Task: estimate the PBEsol+DMFT at 600 K with a fixed double counting result for Zr2VC3 [Immm].
Answer: magnetic ions' share of the states at the poorer edge of the gap by DMFT, taken as 0 if there is no gap or a wide band sets it 0.00 % and electronic heat capacity coefficient by DMFT 6.54 mJ/(mol K²)

Q: What does PBEsol+DMFT at 600 K with a fixed double counting give for Lu₂Ni₉Al [Cmmm]?
A: The magnetic ions' share of the states at the poorer edge of the gap by DMFT, taken as 0 if there is no gap or a wide band sets it is 0.00 % and the electronic heat capacity coefficient by DMFT is 38 mJ/(mol K²).

Q: What does r2SCAN+rVV10 give for amorphous Hf₀.₉₁La₀.₀₉O₁.₉₅₅ (remark: a learned potential made the glass)?
A: The vibrational entropy at 300 K is 2.50 k_B per atom and the zero-point energy is 66.0 meV/atom.

Task: estimate the r2SCAN result for Hf₃ZrZnGa₁₁ [P4mm].
Answer: energy above hull 13 meV/atom, cohesive energy 4.02 eV/atom, states at Fermi level 0.22 per eV per atom, unenhanced Sommerfeld coefficient 8.5 mJ/(mol K²), density 9.06 g/cm³ and formation energy with spin-orbit coupling -0.428 eV/atom

Task: estimate the r2SCAN result for YMgIn [P6₃/mmc].
Answer: energy above hull 63 meV/atom, cohesive energy 3.20 eV/atom, states at Fermi level 0.18 per eV per atom, unenhanced Sommerfeld coefficient 1.29 mJ/(mol K²) and density 5.05 g/cm³

Task: estimate the r2SCAN result for YFe2Al2B [P4/mmm].
Answer: energy above hull 79 meV/atom, cohesive energy 4.82 eV/atom, states at Fermi level 0.49 per eV per atom, unenhanced Sommerfeld coefficient 6.96 mJ/(mol K²) and density 5.01 g/cm³

Task: estimate the PBEsol+DMFT result for Zr₅MoC₂N₄ [P-6m2].
Answer: electronic heat capacity coefficient γ 10.44 mJ/(mol K²)

Q: What does r2SCAN+rVV10 give for Y₃ZrSb₄ [Cmmm]?
A: The energy above hull is 36 meV/atom, the cohesive energy is 5.00 eV/atom, the states at Fermi level is 0.28 per eV per atom, the unenhanced Sommerfeld coefficient is 5.28 mJ/(mol K²), the density is 6.25 g/cm³ and the formation energy with spin-orbit coupling is -1.229 eV/atom.

Task: estimate the PBEsol+DMFT result for V₆RuPd [Pm-3].
Answer: electronic heat capacity coefficient γ 18.360 mJ/(mol K²)

Task: estimate the PBEsol result for BeTe [P4₂/mnm].
Answer: lowest optical phonon at the zone centre (negative if imaginary) 21.22 cm⁻¹, mean linear thermal expansion coefficient at 300 K 6.336 10⁻⁶/K, mean Grüneisen parameter at 300 K 0.698, heat capacity at constant pressure at 300 K 41.62 J/(mol K) and entropy at 298.15 K 54.98 J/(mol K)
Experiment gives BeTe (F-43m) a linear thermal expansion coefficient of 7.66 10⁻⁶/K (300 K, handbook value).

Task: estimate the r2SCAN result for LiAu₆In [P-6m2].
Answer: energy above hull 5 meV/atom, cohesive energy 3.31 eV/atom, states at Fermi level 0.26 per eV per atom, unenhanced Sommerfeld coefficient 4.88 mJ/(mol K²), density 15.49 g/cm³ and formation energy with spin-orbit coupling -0.249 eV/atom

Q: What does r2SCAN+rVV10 give for AgInSbSe₄ [Imma]?
A: The isochoric heat capacity (50 K) is 81.2 J/(mol K), the isochoric heat capacity (100 K) is 135.1 J/(mol K), the isochoric heat capacity (200 K) is 162.4 J/(mol K), the isochoric heat capacity (298 K) is 169.4 J/(mol K), the isochoric heat capacity (600 K) is 172.9 J/(mol K) and the isochoric heat capacity (1000 K) is 174.3 J/(mol K).

Task: estimate the PBEsol result for ScInN2 [R-3m].
Answer: heat capacity at constant pressure at 300 K 81.48 J/(mol K), entropy at 298.15 K 78.24 J/(mol K) and long-wavelength refractive index (mean over directions) 3.146

Task: estimate the r2SCAN+rVV10 result for amorphous Zr₀.₅₇Mg₀.₂₉La₀.₁₄O₁.₆₄ (remark: a learned potential made the glass).
Answer: vibrational entropy at 300 K 2.31 k_B per atom and zero-point energy 66.3 meV/atom

Q: What does r2SCAN give for Ca3Ag2Ga7 [R-3m]?
A: The energy above hull is 79 meV/atom, the cohesive energy is 3.05 eV/atom, the states at Fermi level is 0.34 per eV per atom, the unenhanced Sommerfeld coefficient is 9.6 mJ/(mol K²) and the density is 5.79 g/cm³.

Q: What does PBEsol+DMFT give for the (110) surface of WRu2Zn [Fm-3m] (4.3 Å film)?
A: The electronic heat capacity coefficient γ is 8.364 mJ/(mol K²).

Q: What does r2SCAN give for BaCaRh2In4 [Amm2]?
A: The energy above hull is 26 meV/atom, the cohesive energy is 3.66 eV/atom, the states at Fermi level is 0.46 per eV per atom, the unenhanced Sommerfeld coefficient is 8.64 mJ/(mol K²) and the density is 7.26 g/cm³.

Q: What does r2SCAN give for MgCO₃ [P321]?
A: The isochoric heat capacity (50 K) is 5.5 J/(mol K), the isochoric heat capacity (100 K) is 26.0 J/(mol K), the isochoric heat capacity (200 K) is 57.0 J/(mol K), the isochoric heat capacity (298 K) is 74.5 J/(mol K), the isochoric heat capacity (600 K) is 102.0 J/(mol K) and the isochoric heat capacity (1000 K) is 114.5 J/(mol K).
When MgCO3 (R-3c) is measured, the heat capacity is 75.5 J/(mol K) (298.15 K, evaluated table of thermochemical data).

Q: What does PBEsol+DMFT give for YRh3Sn2 [P6mm]?
A: The electronic heat capacity coefficient γ is 3.840 mJ/(mol K²).

Q: What does r2SCAN+rVV10 give for Ba₄PdSBr₂ [P2/m]?
A: The energy above hull is 38 meV/atom, the cohesive energy is 4.12 eV/atom, the states at Fermi level is 0.53 per eV per atom, the unenhanced Sommerfeld coefficient is 10.00 mJ/(mol K²) and the density is 4.94 g/cm³.

Task: estimate the PBEsol+DMFT result for PdAu [C2/m].
Answer: electronic heat capacity coefficient γ 1.582 mJ/(mol K²)

Task: estimate the PBEsol+DMFT result for a (11-20) film of BaRhTeO₆ (thickness t ≈ 8 Å (ordered-cell indices), S substitution at the outermost O sites).
Answer: electronic heat capacity coefficient γ 20.556 mJ/(mol K²)

Task: estimate the r2SCAN+rVV10 result for amorphous Si81La19 oxynitride with 16% N (remark: a learned potential made the glass).
Answer: vibrational entropy at 300 K 1.86 k_B per atom and zero-point energy 96.8 meV/atom

Task: estimate the r2SCAN result for Th₃N₄ [R-3m].
Answer: isochoric heat capacity (50 K) 39.9 J/(mol K), isochoric heat capacity (100 K) 79.1 J/(mol K), isochoric heat capacity (200 K) 125.3 J/(mol K), isochoric heat capacity (298 K) 147.0 J/(mol K), isochoric heat capacity (600 K) 166.6 J/(mol K) and isochoric heat capacity (1000 K) 171.5 J/(mol K)
In experiments on it, the heat capacity is 156 J/(mol K) (298 K).

Task: estimate the harmonic phonons in HSE06 (with r2SCAN's Born charges) result for CaPd₃O₆ [Cmmm].
Answer: ratio of the lowest phonon gap's upper edge to its lower (1 if there is no gap) by HSE06 1, zero-point energy by HSE06 75.0 meV per atom, vibrational entropy at 298 K by HSE06 159 J/(mol K) and harmonic heat capacity at 298 K by HSE06 180 J/(mol K)

Q: What does r2SCAN+rVV10 give for Cs₂AgNbS₄ [Fddd]?
A: The vibrational entropy (50 K) is 69.6 J/(mol K), the vibrational entropy (100 K) is 146.4 J/(mol K), the vibrational entropy (200 K) is 252.0 J/(mol K), the vibrational entropy (298 K) is 323.2 J/(mol K), the vibrational entropy (600 K) is 456.8 J/(mol K) and the vibrational entropy (1000 K) is 557.6 J/(mol K).

Task: estimate the r2SCAN result for Zr₆FeGa₂ [P-62m].
Answer: isochoric heat capacity (50 K) 74.7 J/(mol K), isochoric heat capacity (100 K) 158.4 J/(mol K), isochoric heat capacity (200 K) 204.3 J/(mol K), isochoric heat capacity (298 K) 215.1 J/(mol K), isochoric heat capacity (600 K) 222.3 J/(mol K) and isochoric heat capacity (1000 K) 223.2 J/(mol K)

Q: What does r2SCAN give for In₂Ga₄O₉ [P-3c1]?
A: The vibrational entropy (50 K) is 12 J/(mol K), the vibrational entropy (100 K) is 58 J/(mol K), the vibrational entropy (200 K) is 171 J/(mol K), the vibrational entropy (298 K) is 273 J/(mol K), the vibrational entropy (600 K) is 496 J/(mol K) and the vibrational entropy (1000 K) is 680 J/(mol K).

Task: estimate the r2SCAN result for perovskite GdScO₃.
Answer: isochoric heat capacity (50 K) 16.0 J/(mol K), isochoric heat capacity (100 K) 40.5 J/(mol K), isochoric heat capacity (200 K) 80.0 J/(mol K), isochoric heat capacity (298 K) 99.5 J/(mol K), isochoric heat capacity (600 K) 117.5 J/(mol K) and isochoric heat capacity (1000 K) 122.0 J/(mol K)

Q: What does r2SCAN give for HfNiIrPt [Pmmm]?
A: The energy above hull is 5 meV/atom, the cohesive energy is 6.80 eV/atom, the states at Fermi level is 0.38 per eV per atom, the unenhanced Sommerfeld coefficient is 3.56 mJ/(mol K²), the density is 17.51 g/cm³ and the formation energy with spin-orbit coupling is -0.841 eV/atom.

Task: estimate the r2SCAN+rVV10 result for Cu₂SiTe₃ [Cc].
Answer: isochoric heat capacity (50 K) 57.0 J/(mol K), isochoric heat capacity (100 K) 101.4 J/(mol K), isochoric heat capacity (200 K) 132.0 J/(mol K), isochoric heat capacity (298 K) 141.0 J/(mol K), isochoric heat capacity (600 K) 147.6 J/(mol K) and isochoric heat capacity (1000 K) 148.8 J/(mol K)

Task: estimate the r2SCAN+U result for Sr₂FeZrO₆ [Fm-3m].
Answer: energy above hull 53 meV/atom, states at Fermi level 0.13 per eV per atom, unenhanced Sommerfeld coefficient 3.1 mJ/(mol K²) and density 5.45 g/cm³